Computed values

Formula & Space group & System & Theory & Result & experimental value \\
\hline
TaAl3 & P4/mmm & - & DFT (PBEsol) & lowest zone-center optical phonon frequency (negative if imaginary) 78.35 cm⁻¹; coefficient of linear expansion at room temperature averaged over the three principal axes 12.09 10⁻⁶/K; linear thermal expansion coefficient perpendicular to the c axis at room temperature 11.82 10⁻⁶/K; linear expansion coefficient α$_{∥c}$ at room temperature 12.63 10⁻⁶/K; average Grüneisen parameter at room temperature 1.754; isobaric heat capacity at room temperature 93.92 J/(mol K) & TaAl3 (I4/mmm): linear thermal expansion coefficient 11.7 10⁻⁶/K \\
ZB indium monoarsenide (InAs) & - & - & PET-OMAD-S (machine-learned potential) & coefficient of linear expansion at room temperature averaged over the three principal axes 5.853 10⁻⁶/K; average Grüneisen parameter at room temperature 0.676; isobaric heat capacity at room temperature 47.78 J/(mol K); S_298.15 78.60 J/(mol K) & linear thermal expansion coefficient 5.3 10⁻⁶/K (zincblende), Grüneisen parameter 0.54 (298 K), heat capacity 47.78 J/(mol K) (cubic), standard entropy 75.7 J/(mol K) (single crystal, 298 K) \\
NiIr3Be2 & Cmcm & element: Ni & a learned potential, harmonic, at constant volume, on a structure that the potential relaxed and DFT didn't & harmonic heat capacity at 298 K by a learned potential 129.0 J/(mol K) & - \\
InMg$_2$Na & Fm$\bar{3}$m & - & a learned potential, harmonic, at constant volume, on a structure that the potential relaxed and DFT didn't & harmonic heat capacity at 298 K by a learned potential 95.2 J/(mol K) & - \\
strontium metatantalate (SrTa$_2$O$_6$) & P6$_3$/mcm & - & PET-MAD, harmonic (on a structure that the potential relaxed and DFT didn't) & edge ratio ν$_{high}$/ν$_{low}$ of the lowest-lying vibrational band gap predicted by an ML potential (1 for a gapless spectrum) 1.12; MLIP zero-point energy E$_{ZPE}$ 63.8 meV per atom; vibrational entropy at 298 K from a machine-learning potential 202.5 J/(mol K); harmonic heat capacity at 298 K by a learned potential 172.8 J/(mol K) & - \\
B2 MgTm & Pm$\bar{3}$m & - & PBEsol, quasi-harmonic to first order, at constant pressure, with the electrons' part, if any & C$_p$ at room temperature (PBEsol) 50.0 J/(mol K) & - \\
β-copper monoiodide (CuI) & P6$_3$mc & - & PET-OMAD-S (machine-learned potential) & lowest zone-center optical phonon frequency (negative if imaginary) 38.85 cm⁻¹; coefficient of linear expansion at room temperature averaged over the three principal axes 13.23 10⁻⁶/K; linear thermal expansion coefficient perpendicular to the c axis at room temperature 15.34 10⁻⁶/K; linear expansion coefficient α$_{∥c}$ at room temperature 9.000 10⁻⁶/K; average Grüneisen parameter at room temperature 1.260; isobaric heat capacity at room temperature 49.30 J/(mol K) & CuI (F-43m): linear thermal expansion coefficient 19.2 10⁻⁶/K; CuI (sphalerite, F-43m): heat capacity 52.6 J/(mol K) \\
stishovite (silicon(IV) oxide) (SiO2) & - & - & DFT (PBEsol) & coefficient of linear expansion at room temperature averaged over the three principal axes 4.315 10⁻⁶/K; average Grüneisen parameter at room temperature 1.242; isobaric heat capacity at room temperature 42.51 J/(mol K); S_298.15 24.954 J/(mol K) & linear thermal expansion coefficient 8 10⁻⁶/K (stishovite, along a, 291 to 773 K), Grüneisen parameter 1.2 (stishovite), heat capacity 42.2 J/(mol K) (stishovite, 298 K, assessed from experimental data), standard entropy 24 J/(mol K) (polycrystal, 298.15 K, thermal relaxation calorimetry) \\
Ru$_2$Si$_2$Y & I4/mmm & - & DFT (PBEsol) & lowest zone-center optical phonon frequency (negative if imaginary) 142.3 cm⁻¹; coefficient of linear expansion at room temperature averaged over the three principal axes 6.632 10⁻⁶/K; average Grüneisen parameter at room temperature 1.433; isobaric heat capacity at room temperature 112.20 J/(mol K); S_298.15 132.30 J/(mol K) & - \\
AgAl$_3$ & R$\bar{3}$m & - & PET-OMAD-S (machine-learned potential) & lowest zone-center optical phonon frequency (negative if imaginary) 86.12 cm⁻¹; coefficient of linear expansion at room temperature averaged over the three principal axes 20.92 10⁻⁶/K; average Grüneisen parameter at room temperature 2.324; isobaric heat capacity at room temperature 96.76 J/(mol K); S_298.15 122.12 J/(mol K) & - \\
TaW3 & Cmmm & - & PET-OMAD-S (machine-learned potential) & lowest zone-center optical phonon frequency (negative if imaginary) 87.47 cm⁻¹; coefficient of linear expansion at room temperature averaged over the three principal axes 5.135 10⁻⁶/K; average Grüneisen parameter at room temperature 1.644; isobaric heat capacity at room temperature 96.16 J/(mol K); S_298.15 138.44 J/(mol K) & - \\
B2 GaNi & Pm$\bar{3}$m & - & DFT (PBEsol) & coefficient of linear expansion at room temperature averaged over the three principal axes 16.76 10⁻⁶/K; average Grüneisen parameter at room temperature 2.646; isobaric heat capacity at room temperature 49.84 J/(mol K); S_298.15 69.58 J/(mol K) & linear thermal expansion coefficient 15.7 10⁻⁶/K (293 K, provisional recommended values) \\
Mn2BiSb & P-6m2 & - & a learned potential, harmonic, on a structure that the potential relaxed and DFT didn't & edge ratio ν$_{high}$/ν$_{low}$ of the lowest-lying vibrational band gap predicted by an ML potential (1 for a gapless spectrum) 1.24; MLIP zero-point energy E$_{ZPE}$ 22.7 meV per atom; vibrational entropy at 298 K from a machine-learning potential 167.2 J/(mol K) & - \\
CeO$_6$U$_2$ & P$\bar{1}$ & - & PET-OMat, harmonic, at constant volume, on a structure that the potential relaxed and DFT didn't & harmonic heat capacity at 298 K by a learned potential 189.9 J/(mol K) & - \\
Ti2Rh & I4/mmm & - & PBEsol with the coupling to phonons & γ 3.43 mJ/(mol K²) & Ti2Rh (phase not stated): Sommerfeld coefficient 4.74 mJ/(mol K²) (low-temperature specific heat) \\
pyrite-type osmium(IV) sulfide (OsS2) & Pa$\bar{3}$ & - & PET-OMAD-S (machine-learned potential) & lowest zone-center optical phonon frequency (negative if imaginary) 134.6 cm⁻¹; coefficient of linear expansion at room temperature averaged over the three principal axes 6.264 10⁻⁶/K; average Grüneisen parameter at room temperature 1.554; isobaric heat capacity at room temperature 63.66 J/(mol K); S_298.15 63.93 J/(mol K) & heat capacity 14.861 cal/(mol K) (298 K), standard entropy 55 J/(mol K) (cubic, 298 K) \\